First-principles data

Within vdW-DF2, Al8P5BiAs2 [Pm] (remark: doubtful: it includes the strain energy of another functional's geometry) is found to have a formation energy of -0.66 eV atom⁻¹.
Within r2SCAN+rVV10, CaPt2GeSi [P4/nmm] is found to have a formation energy of -0.92 eV atom⁻¹.
Within DFT-r2SCAN, ZrAuIn [P-6m2] (remark: doubtful: the cell's symmetry or starting geometry may have kept it from a lower structure) is found to have a formation energy of -0.49 eV atom⁻¹.
Within LAK, hexagonal InGaO3 [P63/mmc] (remark: doubtful: it includes the strain energy of another functional's geometry) is found to have a formation energy of -2.12 eV atom⁻¹.
Ba4La2Cu2O9 [P-4n2] was studied in DFT-r2SCAN, where its formation energy equals -2.63 eV atom⁻¹.
NbMnFeAl [F-43m] was studied in DFT-r2SCAN, where its formation energy equals -0.20 eV atom⁻¹.
SrZnInGa2 [Imm2] was studied in PET-OMAD-S (machine-learned potential), where its formation energy equals -0.38 eV atom⁻¹.
Within r2SCAN+rVV10, Ba2CuAuSb2 [P-6m2] is found to have a formation energy of -0.94 eV atom⁻¹.
C16H12N2O3 [P-1] was studied in r2SCAN+rVV10, where its formation energy equals -0.16 eV atom⁻¹.
CrCo5 [Cm] was studied in DFT-r2SCAN, where its formation energy equals 0.17 eV atom⁻¹.
Within rVV10, Bi2Sb4SeTe8 [C2/m] is found to have a formation energy of -0.17 eV atom⁻¹.
BiAuF6 [P41212] was studied in DFT-r2SCAN, where its formation energy equals -1.90 eV atom⁻¹.
Within DFT-r2SCAN, TiTa3Pt8 [Amm2] is found to have a formation energy of -0.86 eV atom⁻¹.
Within rSCAN, ordered Rb0.25K0.75I [Cmmm] (remark: doubtful: it includes the strain energy of another functional's geometry) is found to have a formation energy of -1.80 eV atom⁻¹.
Within SCAN+rVV10, MgPb2SnS4 [C2/m] (remark: doubtful: it includes the strain energy of another functional's geometry) is found to have a formation energy of -0.81 eV atom⁻¹.
Rb2AcBiS4 [P2/m] was studied in DFT-r2SCAN, where its formation energy equals -1.56 eV atom⁻¹.
Within DFT-PBEsol, MgGa4O7 [C2/c] is found to have a formation energy of -2.06 eV atom⁻¹.
In the lab, Mo2N (I41/amd) shows a formation enthalpy of -81.89 kJ/mol (powder, 298 K, combustion calorimetry). Mo2N [I41/amd] was studied in DFT-r2SCAN, where its formation energy equals -0.32 eV atom⁻¹.
Within DFT-r2SCAN, orthorhombic Cu8SiSe6 is found to have a formation energy of -0.18 eV atom⁻¹.
Within OFR2, Sc2Y [P6/mmm] is found to have a formation energy of 0.07 eV atom⁻¹.
Within DFT-r2SCAN, LaY2Fe [Pnma] is found to have a formation energy of 0.13 eV atom⁻¹.
Y3Cu2Zn4 [C2/m] was studied in r2SCAN+SOC (remark: doubtful: it includes the strain energy of another functional's geometry), where its formation energy equals -0.37 eV atom⁻¹.
Within r2SCAN+rVV10, Rb4KTl3I8 [R-3m] is found to have a formation energy of -1.32 eV atom⁻¹.
CsNdGeI6 [P312] was studied in r2SCAN+rVV10, where its formation energy equals -1.19 eV atom⁻¹.